## α-Pd₃Nb, under 8 GPa
HSE06 results
theoretical VBM–CBM gap: 0.0 eV

## Pnnm PtO2(010) on Pnma GdAlO3(001)
r2SCAN+rVV10 results
work of separation per unit area: 3.34 J m⁻²
shortest nearest-neighbor distance across the interface: 1.87 Å
interface dipole barrier: 2.69 eV

## aluminum phosphide [P4₂/mnm]
r2SCAN results
mean vibrational wavenumber of the Al sublattice: 305 cm⁻¹
mean vibrational wavenumber of the P sublattice: 298 cm⁻¹

## Fe₁₄MnCr [Cmmm]
r2SCAN results
μ_Cr: -2.85 μ_B
μ_Mn: 3.15 μ_B

## cubic lithium sulfide
diffusion Monte Carlo on cohesion (with LDA's fixed nodes, against r2SCAN+rVV10) results
DMC correction to the cohesive energy: -0.04 eV atom⁻¹

## FeGeOSe [P212121]
r2SCAN results
electron density-of-states effective mass: 1.3 m_0
300 K effective density of conduction-band states N_C: 3.7e+19 cm⁻³
E(next same-spin CB) − E(lowest CB): 0.07 eV
hole effective mass m_p*: 3.1 m_0
m*_DOS,h: 4.4 m_0
hole effective density of states (Nv) at 300 K: 2.3e+20 cm⁻³

## In6TeO12 [R-3], at 600 K
r2SCAN results
3rd-order/2nd-order force ratio in percent for thermal displacements with classical statistics: 20
percent 4-phonon contribution to τ⁻¹ of heat-carrying phonons: 24
wave-like tunneling share of κ_L in percent: 28

## neptunium trichloride [P6₃/m], uniaxial strain ε = +1.5% along [0001]
PBEsol results
photon energy at which the absorption coefficient reaches 10 μm⁻¹: 3.199 eV
R at 589 nm: 16.20 %
RI at 589 nm: 2.347
optical constant k at λ = 589 nm: 0.016
RI at 193 nm: 2.713
optical constant k at λ = 193 nm: 0.704

## Al₂GaIn₅N₄P₄ [Pm]
r2SCAN results
cell parameter a: 6.483 Å
cell parameter along the b axis: 3.728 Å
c lattice constant: 12.36 Å
mass per unit volume: 4.953 g/cc
mean NN distance: 2.121 Å
β (conventional cell): 99.97 degrees

## KB2TaO6 [R-3]
HSE06+BSE results
binding energy E_b of the lowest-energy direct exciton: 1.362 eV
first bright exciton energy E_X: 4.241 eV
refractive index n at 589 nm with electron-hole interaction: 1.884

## amorphous Si20Ge17As5Te58
HSE06 results
remark: a learned potential made the glass
theoretical band gap E_g excluding band-tail states: 1.542 eV

## HoBr₂F [P6₃/mmc]
the Bethe-Salpeter equation for an X-ray absorption spectrum (on r2SCAN's bands) results
BSE absorption cross-section at the first F K-edge peak: 2.07 Mb

## ordered Ta₀.₅Nb₀.₅W [P4/mmm]
r2SCAN results
mean atoms-in-molecules (AIM) basin volume for Ta: 14.8 Å3
mean atoms-in-molecules (AIM) basin volume for Nb: 14.2 Å3
mean atoms-in-molecules (AIM) basin volume for W: 19.1 Å3

## Ag₈Se₆S [Pm3̄]
r2SCAN+rVV10 results
electric field gradient V_zz at Ag: 0.43 ×10²¹ V/m²
silver electric field gradient (EFG) asymmetry parameter: 0.00
electric field gradient V_zz at Se: 46.8 ×10²¹ V/m²
selenium electric field gradient (EFG) asymmetry parameter: 0.32
electric field gradient V_zz at S: 0.00 ×10²¹ V/m²

## Fe11TiO16 [Pnnm]
r2SCAN+U results
atomic volume: 11 A^3/atom

## orthorhombic yttrium orthoferrite
r2SCAN results
Néel temperature T_N: 610 K
mean-field ordering temperature: 829 K
Θ_CW: -773 K
magnon bandwidth: 95 meV
fastest spin-wave speed: 33 km/s
measured: Néel temperature = 640 K

## GaTaZr [P4/nmm]
LDA results
theoretical VBM–CBM gap: 0.0 eV

## Ruddlesden-Popper Ca₃Ti₂O₇ (100)/cubic Cu₃NbS₄ (100) interface
r2SCAN+rVV10 with HSE06 band edges results
VBO (Ca₃Ti₂O₇ − Cu₃NbS₄): -0.45 eV
CBO (Ca₃Ti₂O₇ − Cu₃NbS₄): 1.00 eV

## Sn₄MgS₂Te₃ [I4/mmm]
PBEsol results
lowest zone-centre optic mode frequency (negative when imaginary): -88.36 cm⁻¹

## La2O2BrI [P4mm]
HSE06 results
cell parameter a: 4.107 Å
c lattice constant: 9.440 Å
mass per unit volume: 5.389 g/cc
mean NN distance: 2.719 Å
mean separation ⟨d⟩ between bromine and its 8 closest neighbors: 3.405 Å

## BiAg₃S₃ [R3c]
r2SCAN results
E_hull: 16 meV atom⁻¹
energy of cohesion: 3.04 eV atom⁻¹
mass per unit volume: 6.54 g/cc
formation energy with SOC: -0.185 eV atom⁻¹

## K2Be2Si6O15 [Cmc21]
r2SCAN results
ion-clamped dielectric constant: 2.34
phonon contribution to the static permittivity: 2.89
refractive index: 1.53
birefringence magnitude: 0.005
sub-bandgap reflectance: 0.044
electronic polarisability: 24.4 Å³ per formula unit

## CdTlLiBr₄ [P2₁/m]
r2SCAN+rVV10 results
E_hull: 78 meV atom⁻¹
energy of cohesion: 2.76 eV atom⁻¹
mass per unit volume: 5.26 g/cc
formation energy with SOC: -1.127 eV atom⁻¹

## NaC₆ [Immm]
r2SCAN results
theoretical VBM–CBM gap: 0.0 eV